According to PET-OMAD-S (machine-learned potential), dilithium peroxide (No. 189) (+2% [1-100] uniaxial strain) has a strain energy of 1.394 meV atom⁻¹ and a longitudinal stress in uniaxial tension (+) or compression (−) of 2.751 GPa. According to r2SCAN, cobalt ditelluride (No. 205) (remark: metallic, and in good metals electrons carry most of the heat) has a Pugh's ratio B/G of 1.43, a longitudinal sound velocity v_L of 4.13 km/s, a S-wave velocity V_S of 2.49 km/s, an average elastic wave velocity v_m of 2.75 km/s, a θ_D of 294 K and a minimum lattice contribution to the thermal conductivity of 0.65 W/(m·K). Measurements on CoTe2 (orthorhombic marcasite, Pnnm) find a Debye temperature of 273.1 K (single crystal, calorimetric, heat capacity). At the r2SCAN level, Tb2Cu2In (No. 127) shows a bulk elastic modulus of 78 GPa. At the HSE06 level, the Al 2p3/2 core level of delafossite copper(I) aluminate (No. 166) shows a core-level-to-VBM binding energy difference of 72.71 eV. At the r2SCAN level, CoAlSi (Pnma) shows a magnetization M of 0.00 μB/atom. At the r2SCAN with HSE06 band edges level, the Cu(i) defect in SrCuAs (No. 194) (at the defect's most favorable μ limit) shows a defect formation energy E^f for a mid-gap Fermi level of 2.57 eV. At the r2SCAN+rVV10 level, La3NiSn (No. 194) shows an electronic DOS in a window of about ±0.2 eV centered on the Fermi energy of 1.001 states/eV per atom. At the r2SCAN level, Ti3Ru2 (No. 123) shows a bulk elastic modulus of 191 GPa. According to r2SCAN, Mg3Au4 (No. 148) has a ρλ figure of merit along the worst transport axis of 13.0 ×10⁻¹⁶ Ω m². According to r2SCAN, Ca2PtSn3 (No. 8) has an absorptive part of the interband relative permittivity at 3 eV of 15 and an absorptive part of the interband relative permittivity at 5 eV of 6.1. At the r2SCAN+rVV10 level, tribarium diantimonide (No. 164) shows a m_e* (∥ ab) of 0.42 m_e and an electron effective mass along the c axis of 0.36 m_e. At the r2SCAN + SOC level, holes in AlSiP (No. 156) shows a (S²σ/τ)_max at room temperature of 11 ×10¹⁰ W/(m K² s), a (S²σ/τ)_max at T = 600 K of 29 ×10¹⁰ W/(m K² s) and a (S²σ/τ)_max at T = 900 K of 53 ×10¹⁰ W/(m K² s).